With DFT (PBEsol), we obtain for hexagonal TiB$_{2}$ (-1% biaxial strain in the (0001) plane) a near-Fermi-level density of states (DOS, window half-width ≈ 0.2 eV) of 0.128 states/eV per atom, a direction-averaged Drude plasma frequency of 3.775 eV, an ab-plane unscreened plasma frequency of 3.874 eV, a c-axis Drude plasma frequency of 3.568 eV, a bulk resistivity × MFP, directional mean of 22.35 10⁻¹⁶ Ω m² and an in-plane ρ$_{0}$ × λ (⊥ c) of 20.55 10⁻¹⁶ Ω m².

With DFT (r2SCAN), we obtain for marcasite FeS$_{2}$ (remark: without LO-TO splitting) a highest Γ-point phonon frequency of 458 cm-1. As measured, it has a highest zone-centre phonon of 455 cm⁻¹ (Raman scattering).

Calculations on ThCo$_{2}$Sn$_{2}$ (No. 129) with DFT (r2SCAN) yield a maximum local moment m$_{max}$ of 1.15 Bohr magnetons, a magnetisation μ$_{0M}$ of 0.00 T and an unsigned degree of spin polarisation at E$_{F}$ of 0.0 %.

Calculations on Ca$_{2}$Pt$_{9}$B$_{5}$ (No. 8) with DFT (r2SCAN) yield a D$_{calc}$ of 12.85 g/cm^3, a cohesion energy of 5.96 eV/atom and a density of states at the Fermi level of 0.25 per eV per atom.